Computed values

- intermetallic ScCr2Al4 [I4/mmm]: r2SCAN electric field gradient (EFG) V_zz at scandium nuclei 1.20 ×10²¹ V/m², Sc-site field-gradient asymmetry parameter 0.00, magnitude of the Sc quadrupole coupling constant 6.36 MHz, highest NQR transition frequency for Sc 1.36 MHz, electric field gradient (EFG) V_zz at chromium nuclei -2.88 ×10²¹ V/m², Cr-site field-gradient asymmetry parameter 0.00
- (SiO2)0.65(Y2O3)0.159(La2O3)0.115(ZrO2)0.076 glass: r2SCAN+rVV10 (remark: a learned potential made the glass) gravimetric density 4.138 g/cc, elastic modulus 85.7 GPa, average cation coordination 5.35, average bond length d_avg 2.087 Å, energy of formation ΔE_f -3.39 eV/atom
- Y2Mg2Ge3 [C2/m]: r2SCAN reflectance at 450 nm 43 %, reflectance at 550 nm 44 %, reflectance at 633 nm 48 %, reflectance at 650 nm 48 %
- Bi3In3Se8 [R-3m]: r2SCAN+rVV10 incompressibility 52 GPa
- ordered W0.5Mo0.5Te2 [Cmm2], freestanding sheet, 3-layer: rVV10 cleaving energy 0.44 J/m2
- potassium yttrium neptunium oxide K2Y2NpO6 [C2/m]: HSE06 computed E_gap 3.61 eV
- K2MoAs2O9 [P2_1/c]: HSE06 computed E_gap 4.31 eV
- Hg3CdS4 [I-42m]: r2SCAN with spin–orbit coupling (remark: The undoped crystal's own electrons and holes change the coefficient by 10 μV/K or more up to 10¹⁸ per cm³ at 300 K, up to 10¹⁹ at 600 K and up to 10²⁰ at 900 K, and the second set's often at heavier doping and lower temperature too. Those values, of which some even have their sign reversed, hang on the gap, and on giving electrons and holes the same relaxation time. r2SCAN usually makes a gap too narrow. HSE06 gives these bands a gap of 0.82 eV) intrinsic Seebeck coefficient at 300 K -262 μV/K, intrinsic Seebeck coefficient at 600 K -130 μV/K, intrinsic Seebeck coefficient at 900 K -90 μV/K
- intermetallic MnPt3 [P6_3/mmc], in the MnFe3 lattice: PBEsol+DMFT largest lasting magnetic moment of any d shell in the paramagnetic regime 1.121 μB, maximum equal-time d-shell moment 2.214 μB, quasiparticle mass enhancement 1/Z 1.624
- Hf16Ti6IrAsO48 [Cmmm]: r2SCAN enthalpy of formation -3.39 eV/atom
- Zr3HfCN3 [P4mm]: r2SCAN ab-plane electron-phonon resistivity at 300 K 17.25 uOhm cm, c-axis resistivity due to electron-phonon scattering at 300 K 21.64 uOhm cm, λ 0.720, electron mean free path at 300 K 5.151 nm
- MgNi2Sb [Fm-3m]: r2SCAN mean atomic volume 14.3 Å³ per atom; vs lab value: volume = 13.84 Å³/atom (diffraction)
- zirconium nickel ruthenium antimonide Zr2NiRuSb2 [I-42d]: GW (G₀W₀@r2SCAN) quasiparticle residue at the top of the valence band 0.76, quasiparticle renormalization factor Z at the CBM 0.74
- Ag (110) on top of SiSe2 (010), fit 4: r2SCAN+rVV10 (remark: this method failed a lab check: work of separation) work of separation per unit area 0.498 J/m2
- TiCrMn2 [Fm-3m]: r2SCAN C_abs/V of a small sphere in water (400–700 nm) 17 μm²/μm³, C_abs/V of a small sphere in water (700–1350 nm) 5.9 μm²/μm³
- Mo2S2SeTe [Pm]: r2SCAN+D3(BJ) harmonic mean of the directional hole effective masses 1.068 mₑ
- hexagonal MoTe2 (0001) on CaAl4O7 (100): r2SCAN+rVV10 with HSE06 band edges VBM of MoTe2 relative to CaAl4O7 1.89 eV, CBM of MoTe2 relative to CaAl4O7 -2.78 eV
- barium nickel indium phosphide BaNi5InP2 [P4/mmm]: r2SCAN reflectance at 450 nm 43 %, reflectance at 550 nm 50 %, reflectance at 633 nm 52 %, reflectance at 650 nm 52 %
- CuNbO3 [P21/c], holes: HSE06 with spin–orbit coupling maximum power factor divided by relaxation time at 300 K 15 ×10¹⁰ W/(m K² s), maximum power factor divided by relaxation time at 600 K 23 ×10¹⁰ W/(m K² s), maximum power factor divided by relaxation time at 900 K 23 ×10¹⁰ W/(m K² s)
- YRhIrIn [F-43m]: r2SCAN spectral position of the reflectivity minimum 510 nm, minimum reflectance of the dip 42 %
- strontium praseodymium scandium oxide SrPrScO4 [P2_12_12_1]: HSE06 (remark: 4f moments left out) net magnetization 0.00 μB per atom
- LaBiMn2O6 [Pmc21]: HSE06 computed E_gap 1.45 eV
- Li7O2Cl3 [I4/mmm]: r2SCAN with spin–orbit coupling spin-orbit-induced spin splitting in the valence band 0.00 meV, linear spin-splitting coefficient for holes 0.00 eV Å, spin splitting of the conduction band 0.00 meV, linear spin-splitting coefficient of the conduction band 0.00 eV Å
- YCu5 (10-10) on top of B4C (010): r2SCAN+rVV10 minimum interfacial distance 2.01 Å, interface dipole Δ -1.61 eV
- AgNCO [P2_1/m]: HSE06+D3 mean atomic volume 16.0 Å³ per atom; vs lab value: volume = 14.89 Å³/atom (diffraction)
- interface of YInO3 with Ba0.5Pb0.5SnO3, pseudomorphic on Ba0.5Pb0.5SnO3(001): a dielectric-dependent hybrid with spin–orbit coupling VBM of YInO3 relative to Ba0.5Pb0.5SnO3 0.067 eV, computed band gap of YInO3 4.641 eV, computed band gap of Ba0.5Pb0.5SnO3 3.025 eV
- BaPtSn2 [R-3m]: GAM (remark: without LO-TO splitting) highest optical phonon frequency at Γ 136 cm⁻¹
- C8H14Cl4CuN4S2 [P-1]: r2SCAN+rVV10 magnetisation μ_0M 0.029 T
- vanadium(II) bromide [P-3m1], at a temperature of 300 K: r2SCAN+U+rVV10 lattice contribution to the thermal conductivity parallel to a 14 W m⁻¹ K⁻¹, lattice thermal conductivity κ_l in the b direction 14 W m⁻¹ K⁻¹, c-axis lattice thermal conductivity 1.3 W m⁻¹ K⁻¹
- intermetallic ZrRhCuGa [F-43m]: r2SCAN average Zr Bader charge 1.61 e, average Rh Bader charge -1.28 e, average Cu Bader charge -0.38 e, average Ga Bader charge 0.05 e
- Fe3Al2Si3O12 [Cc]: r2SCAN+U effective density of states in the valence band at 300 K 1.4e+21 cm^-3, energy separation to the next valence band of the same spin 0.00 eV, energy separation between the spin-up and spin-down valence-band maxima 0.09 eV
- TiVIr6 [P4/mmm]: r2SCAN magnitude of the V quadrupole coupling constant 0.387 MHz, highest NQR transition frequency for V 0.083 MHz